DFT results

fluorite-type strontium chloride, [111] axis strained uniaxially by -3% by PBEsol => lattice constant a 6.888 Å, density 3.226 g/cm³, mean distance to the nearest neighbour 2.933 Å, shortest distance from Cl to its first shell of neighbours 2.933 Å, longest distance from Cl to its first shell of neighbours 2.999 Å, mean transverse strain 1.162 % [experiment: unstrained SrCl2 (C1 (fluorite or antifluorite type), Fm-3m): a = 6.98 Å; unstrained SrCl2 (fluorite, Fm-3m): density 3.052 g/cm³ (300 K, X-ray density)]
F6TcV [R-3, #148] by r2SCANh => calculated least direct gap 1.31 eV, density 4.05 g/cm³
F2MoO6Zr2 [Cmm2, #35] by r2SCAN+rVV10 => volume 13 Å³ per atom
CaF6Li2Mn [R3, #146] by r2SCAN+U => energy of formation -3.4 eV per atom
ZrN [P4/nmm] by r²SCAN => density 7.65 g/cm³, cohesive energy 6.26 eV/atom, states at Fermi level 0.50 per eV per atom [experiment: ZrN (cubic, Fm-3m): cohesive energy 7.51 eV per atom (atomization energy from thermochemical data at 298 K); ZrN (fcc, Fm-3m): density 7.09 g/cm³]
Cr2NaO8Sc [C2/m, #12] by r²SCAN => net moment 0.0 μB per atom
α-quartz GeO2 [P3121] by r2SCAN+D4 => energy of formation -1.8 eV per atom [experiment: formation enthalpy -550 kJ/mol (298 K, thermochemical tables)]
Cl6MnPdTl2 [P4/mbm, #127] by r2SCAN+U => largest atomic moment 4.43 μB, magnetisation 0.00 T, lead of parallel spins over the best other order -85 meV per magnetic atom
LaLi2N3V [C2/m, #12] by r2SCAN+rVV10 => net moment 0.0 μB per atom
SSeTa, free-standing 2D crystal by rev-vdW-DF2 => density of states within about 0.2 eV of the Fermi level 0.800 states/eV per atom
TlI5 [P-1] by r²SCAN => electronic permittivity 8.45
As3Ca3Cu2Li [Amm2, #38] by r²SCAN => volume 19 Å³ per atom